With r2SCAN+U, harmonic, at constant volume, we obtain for layered lithium cobalt oxide (LiCoO2) (R-3m) a vibrational heat capacity C_v at 298 K from r2SCAN+U harmonic phonons of 69.2 J/(mol K). When LiCoO2 (R-3m) is measured, the heat capacity is 71.56 J/(mol K) (298.15 K, adiabatic calorimetry).
Calculations on FeNi3Li4O8 (P-1) with r2SCAN+U, harmonic, at constant volume yield a vibrational heat capacity C_v at 298 K from r2SCAN+U harmonic phonons of 302 J/(mol K).
Calculations on perovskite KCoF3 (Pm-3m) with r2SCAN+U, harmonic, at constant volume yield a vibrational heat capacity C_v at 298 K from r2SCAN+U harmonic phonons of 111.5 J/(mol K). Experiment gives it a heat capacity of 28.84 cal/(mol K) (298.15 K, calorimetry).